PBE+D3 predicts that RbO2 (space group I4/mmm) (lattice parameters set to BaO2 values) has a density of states within about 0.2 eV of the Fermi level of 1.918 states/eV per atom, a mean Fermi velocity of 1.033 10⁵ m/s, an elastic constant C11 of 69.19 GPa, an elastic constant C12 of 75.55 GPa, an elastic constant C13 of 9.36 GPa and an elastic constant C33 of 74.25 GPa. PBEsol with the coupling to phonons gives OsBe2 (space group Fd-3m) a Sommerfeld coefficient γ of 5.19 mJ/(mol K²). rSCAN predicts that CaZn2P2 (space group P-3m1) has a calculated smallest direct gap of 1.486 eV. r²SCAN gives AgTaS2 (space group P6_3mc) a density of 8.10 g/cm³, an energy above competing phases of 56 meV/atom and a cohesive energy of 5.04 eV/atom. r²SCAN+rVV10 predicts that an oxygen-on-nitrogen substitution (site 1 of 2) in BN (space group P-6m2) (1 out of 24) has a calculated widest gap near the Fermi level of 4.337 eV and a calculated gap between filled and empty levels of 0.000 eV. In the lab, undoped BN (P-6m2) shows an optical gap of 6.04 eV (deep-UV cryogenic micro-photoluminescence of the exciton). LDA (VWN) gives HfSiC2 (space group P-4m2) (+1.5% (001) biaxial strain, out-of-plane dimension fixed) a calculated band gap of 0.0 eV. GGA-PBEsol gives Th3RuAl5 (space group P-62m) a density of 8.01 g/cm³ and a states at Fermi level of 0.66 per eV per atom. r²SCAN+rVV10 gives KMo2S4 (space group P-1) a density of 3.96 g/cm³ and a cohesive energy of 4.68 eV/atom. rev-vdW-DF2 gives Hg5O3 (space group C2) a density of 11.49 g/cm³ and an energy above competing phases of 20 meV/atom. GGA-PBE predicts that rhombohedral Bi (space group R-3m) (at a pressure of 1 GPa) (remark: doubtful) has a density of states within about 0.2 eV of the Fermi level of 0.068 states/eV per atom. r²SCAN predicts that ZrTi2N (space group C222_1) has an energy of formation of -1.1 eV/atom. rigid-ion Morse (force field) gives ilmenite-type MgGeO3 (space group R-3) a volume of 10 Å³/atom. In the lab, it shows a volume of 9.67 Å³/atom (diffraction). r²SCAN predicts that RbTiH4 (space group P-4m2) has a largest atomic moment of 0.59 μB, a magnetisation of 0.00 T and a lead of parallel spins over the best other order of -59 meV per magnetic atom. r²SCAN+rVV10 gives ZnTe (space group Cmcm) a density of 6.60 g/cm³, an energy above competing phases of 271 meV/atom, a cohesive energy of 2.36 eV/atom and a states at Fermi level of 0.26 per eV per atom. Measurements on ZnTe (ZnS type, F-43m) find a cohesive energy of 109 kcal/mol (atomization enthalpy at 298 K, thermochemical cycle). Measurements on ZnTe (sphalerite type, F-43m) find a density of 5.641 g/cm³ (298 K, X-ray diffraction). PW91 gives In3W (space group Fm-3m) a volume of 22 Å³/atom. r²SCAN predicts that Au2InPb3 (space group P-4m2) has a density of 11.49 g/cm³, an energy above competing phases of 36 meV/atom, a cohesive energy of 3.05 eV/atom and a states at Fermi level of 0.43 per eV per atom.